First ionisation energy
- bromine: 11.81 eV
- krypton: 14.00 eV
- rubidium: 4.18 eV
- strontium: 5.69 eV
- yttrium: 6.22 eV
- zirconium: 6.63 eV